Calculated properties

Q: What does PBEsol+DMFT give for Ni3Au3Ag2 (space group Fmm2)?
A: The electronic heat capacity coefficient γ is 35.368 mJ/(mol K²).

Q: What does PBEsol+DMFT give for WPd2Pt (space group I4/mmm) (+1.5% biaxial strain in the (001) plane)?
A: The electronic heat capacity coefficient γ is 6.072 mJ/(mol K²).

Task: estimate the PBEsol+DMFT result for Fe6AlSnC2 (space group I4/mmm).
Answer: electronic heat capacity coefficient γ 118.2 mJ/(mol K²)

Q: What does PBEsol+DMFT give for ZrV3Ru4 (space group Im-3m)?
A: The electronic heat capacity coefficient γ is 37.376 mJ/(mol K²).

Q: What does PBEsol+DMFT give for MgRuGa (space group I4mm)?
A: The electronic heat capacity coefficient γ is 3.273 mJ/(mol K²).

Q: What does PBEsol+DMFT give for HfNi4Au (space group F-43m)?
A: The electronic heat capacity coefficient γ is 13.764 mJ/(mol K²).

Task: estimate the PBEsol+DMFT result for ZrWCrC (space group P-6m2).
Answer: electronic heat capacity coefficient γ 12.676 mJ/(mol K²)

Task: estimate the PBEsol+DMFT result for V4SnTe8 (space group F-43m).
Answer: electronic heat capacity coefficient γ 147.9 mJ/(mol K²)

Q: What does PBEsol+DMFT give for TiAu4Zn3 (space group Cmmm)?
A: The electronic heat capacity coefficient γ is 10.280 mJ/(mol K²).

Experiment gives SrMoO3 (Imma) a Sommerfeld coefficient of 7.9 mJ/(mol K²) (roughly, from the heat capacity, on single crystals).
Task: estimate the PBEsol+DMFT result for orthorhombic perovskite SrMoO3 (space group Imma) (under +4.5% shear between [100] and [001]).
Answer: electronic heat capacity coefficient γ 7.370 mJ/(mol K²)

Q: What does PBEsol+DMFT give for ordered Hf0.6Ti0.4N (space group I4/mmm)?
A: The electronic heat capacity coefficient γ is 2.116 mJ/(mol K²).

Q: What does PBEsol+DMFT give for CoSiP2 (space group C2)?
A: The electronic heat capacity coefficient γ is 5.212 mJ/(mol K²).